compound	symmetry	case	functional	result	lab value
GaLuO₃	C2/m	-	HSE06@PBE	computed smallest valence-to-conduction band gap at the same k-point 5.100 eV	-
Sr3WO6	Fm-3m	at 3 GPa	HSE03	computed smallest valence-to-conduction band gap at the same k-point 4.028 eV	-
hafnium germanate	Cmmm	(0 1 0) surface, 13.3 Å thick film	HSE06@PBE	computed smallest valence-to-conduction band gap at the same k-point 3.223 eV	-
H₆OsSr₂	Fm-3m	(1 1 0) surface, 5.3 Å thick film	HSE06	computed smallest valence-to-conduction band gap at the same k-point 2.792 eV	-
Hf₂PtS₂Se₄	Cm	-	HSE06+D3(BJ)	computed smallest valence-to-conduction band gap at the same k-point 1.657 eV	-
γ-Si3N4	Fd-3m	+1.5% biaxial strain in the (111) plane	DD-RSH-CAM	computed smallest valence-to-conduction band gap at the same k-point 5.057 eV; 50th-percentile optical transition energy 12.27 eV	unstrained Si3N4 (γ, spinel, Fd-3m): band gap 5.05 eV
Cs₂Pd₃Se₄	Fmmm	using the Cs₂Ni₃Se₄ cell parameters	PBEsol	computed smallest valence-to-conduction band gap at the same k-point 0.942 eV	-
Ca₂CdI₂O₂	C2/m	-	LAK	computed smallest valence-to-conduction band gap at the same k-point 3.498 eV	-
alpha-molybdenum trioxide	-	(010) in-plane biaxial strain of +2.4%	HSE06	computed smallest valence-to-conduction band gap at the same k-point 4.475 eV	MoO3 (orthorhombic alpha-MoO3, Pnma): smallest direct gap 3.2 eV (nanostructure, diffuse reflectance spectroscopy)
Bi₂O₆SrTi	R3	under 3 GPa pressure	HSE06	computed smallest valence-to-conduction band gap at the same k-point 4.096 eV; hole effective mass (harmonic mean over directions) 2.450 m0	-
BrCa₂Sb	R-3m	-	PBE0	computed smallest valence-to-conduction band gap at the same k-point 2.169 eV	-
AlBP₂	Pmn2₁	+1.5% strain applied along the [100] axis	MGGAC	computed smallest valence-to-conduction band gap at the same k-point 1.329 eV	-